Calculated properties

r²SCAN+rVV10 gives the 121Sb nuclear gamma resonance (NGR) spectrum of ordered Rb₁.₅K₀.₅AuSb (#6) an average isomer shift relative to InSb of 1.01 mm/s. DFT (r2SCAN) predicts that Ag₃Cd₂RuO₆ (#12) has an enthalpy of formation of -0.82 eV/atom. HLE17 predicts that CsCdTlCl6 (P312) (remark: doubtful) has a direction-averaged hole mass m_h (harmonic mean) of 5.136 m₀. DFT (r2SCAN) gives Ti₃PdZn₄ (#123) a plasma energy ħω_p of 2.48 eV, a √⟨v_F²⟩ of 3.00 ×10⁵ m/s, a ρ_0λ product of 25.0 ×10⁻¹⁶ Ω m², an ω_p,min of 0.73 eV, a largest intraband plasma frequency of 2.99 eV and a resistivity × MFP along the best axis of 17.4 ×10⁻¹⁶ Ω m². DFT (r2SCAN) predicts that TaPd₉Al₂ (#123) has a mean atomic volume of 14.8 Å^3/atom. r²SCAN+rVV10 shifted to the HSE06 gap predicts that beta-Nb₃Cl₈ (#166) has a calculated blueshift of the absorption onset from the bandgap of 0.22 eV, a direct absorption edge (α = 10 μm⁻¹) of 1.34 eV, a direct-transition absorption coefficient α(589 nm) of 0.25 per μm and a limiting efficiency of a 0.5-micrometre-thick solar cell based on the direct absorption spectrum of 21.7 %. DFT (r2SCAN) predicts that LiGaS₂ (#33) (calculated at 600 K) has a third-order anharmonic force in classically sampled thermal configurations as a percent of the harmonic force of 28, a percentage contribution of four-phonon processes to the scattering of heat-carrying phonons of 19 and a percentage of lattice thermal conductivity from wave-like tunnelling of 4. DFT (r2SCAN) predicts that the (101) surface of La3Ti2O7 (I4/mmm) (ending in La over O, La and O and, on the other side, ending in O over La, O and TiO) has a mean specific surface energy of 1.06 J/m^2 and an average isotropic surface stress (positive = tensile) of 0.6 N/m. r²SCAN with HSE06's shift predicts that a-SiCNH (atomic ratio Si:C:N:H = 35:11:33:21, density 2.278 g/cm³) (remark: a learned potential made the glass; this method failed a lab check: refractive index) has a n at 633 nm of 2.067. r²SCAN+U gives MgMnO(PO₄) (#9) an average on-site plus induced spin moment μ_s per Mn of 4 Bohr magnetons. DFT (r2SCAN) predicts that MgTiO3 (I4/mcm) (remark: has imaginary modes; without LO-TO splitting) has a highest optical phonon frequency at Γ of 900 cm^-1. In experiments on MgTiO3 (R-3), the highest zone-centre phonon is 714 cm⁻¹ (powder, 293 K, Raman spectroscopy). LC-ωPBE gives MgZnSiO4 (Cmc21) a calculated band gap of 10.83 eV. DFT (r2SCAN) predicts that BaPdSn₂Si (#107) has an electric field gradient (EFG) V_zz at barium nuclei of 4.71 ×10²¹ V/m², a η_Q(Ba) of 0.00, an absolute value of eQV_zz/h at the barium nucleus of 26.9 MHz, a highest nuclear quadrupole resonance frequency of barium of 13.4 MHz, an electric field gradient (EFG) V_zz at palladium nuclei of -3.62 ×10²¹ V/m² and a η_Q(Pd) of 0.00. r²SCAN with HSE06 band edges predicts that a substitutional fluorine impurity at the selenium site (F_Se) in AgGa₃As₂Se₂ (#115) (at the chemical potential limit most favorable to the defect) has a formation energy (E_F = E_g/2) of 1.45 eV. r²SCAN with HSE06 band edges predicts that a substitutional magnesium impurity at the erbium site (Mg_Er) in NdEr₃S₆ (#11) (on the 2e position, fractional coordinates 0.16, 0.25, 0.59) (remark: further charges may be stable; 4f levels left out) has a (-1/+1) thermodynamic transition level above the valence band edge of 0.15 eV and a (-1/+1) thermodynamic transition level below the conduction band edge of 1.65 eV. DFT (r2SCAN) predicts that Ca2HfO4 (Pbca) (at 600 K) has a median free path ℓ of the phonons that carry heat of 14 nm, a median group velocity of heat-carrying phonons of 2.8 km s⁻¹ and a κ-weighted median phonon relaxation time of 4.7 ps. DFT (r2SCAN) predicts that CaY₂Pt₃ (#123) has a minimum yttrium–platinum bond distance d_min of 2.93 Å and a minimum calcium–platinum bond distance d_min of 3.11 Å. DFT (r2SCAN) predicts that U₂C₂S (#15) has a mean atomic volume of 17.1 Å^3/atom. r²SCAN+rVV10 predicts that C₂₂H₁₀O₄ (#2) has a minimum carbon–hydrogen bond distance d_min of 1.08 Å, a minimum carbon–oxygen bond distance d_min of 1.22 Å and a distance between nearest carbon atoms of 1.39 Å. HSE06+D3(BJ) gives a substitutional tellurium impurity at the tungsten site (Te_W) in 2H-WS₂ (1 out of 8) a substitutional energy of 6.75 eV. DFT (r2SCAN) gives LiCaAl₃N₄ (#88) an elastic modulus c16 of -6.3 GPa. DFT (r2SCAN) predicts that LiTaO₃ (011) (#62) (O-terminated, with a half layer of Li and TaO beneath, from the bulk band edges) has a surface ionization potential of 7.91 eV. r²SCAN+rVV10 gives V₄MoSe₁₀ (#160) a B/G of 1.65, a P-wave velocity V_P of 3.70 km s⁻¹, a transverse sound velocity of 2.14 km s⁻¹, an average speed of sound of 2.38 km s⁻¹, a Debye characteristic temperature of 259 K and a minimum lattice thermal conductivity of 0.59 W/(m·K). DFT (PBEsol) gives Cs₂Cd₂OSe₂ (010) (#12) (6.5-Å-thick slab) a calculated band gap of 1.67 eV. DFT (r2SCAN) gives Sr₃Y₂Ge₃O₁₂ (#230) a hull distance of 0.0 meV atom⁻¹, an atomisation energy per atom of 5.87 eV/atom and a crystallographic density D_x of 5.01 g/cm^3. r²SCAN+rVV10 predicts that P-3m1 ZrTe2(0001) on I4/mmm Ca4P2O(101) (remark: this method failed a lab check: work of separation) has an ideal work of separation (W_sep) of 0.67 J/m^2. DFT (r2SCAN) gives Fe₃ZnC (#166) a square root of the per-axis mean-square displacement (MSD) of Fe at 298 K of 0.070 Å, a square root of the per-axis mean-square displacement (MSD) of Zn at 298 K of 0.081 Å and a square root of the per-axis mean-square displacement (MSD) of C at 298 K of 0.063 Å. r²SCAN+rVV10 with HSE06 band edges predicts that Pm-3m TiRu(100) on P21/c Ag2SiS3(001) (remark: this method failed a lab check: a barrier's change between two metals on one substrate) has an n-type barrier height of -0.101 eV and a p-type barrier height of 2.61 eV. DFT (r2SCAN) gives CaLa2YIr (P4/mmm) an average Ca Bader charge of 0.72 e, an average La Bader charge of 0.73 e, an average Y Bader charge of 0.61 e and an average Ir Bader charge of -2.79 e. DFT (r2SCAN) gives VBO₄ (#82) an ab-plane effective electron mass of 4.5 m₀ and an electron effective mass m_e* along the c direction of 8.0 m₀. DFT (r2SCAN) gives β-DyAl₃ an absorptive part of the interband relative permittivity at 0.5 eV of 67, an absorptive part of the interband relative permittivity at 0.75 eV of 46, an absorptive part of the interband relative permittivity at 1 eV of 39, an absorptive part of the interband relative permittivity at 1.25 eV of 32, an absorptive part of the interband relative permittivity at 1.5 eV of 31 and an absorptive part of the interband relative permittivity at 2 eV of 32. r²SCAN+rVV10 gives AmBr₂ (#62) a volume magnetization μ_0M of 0.84 T.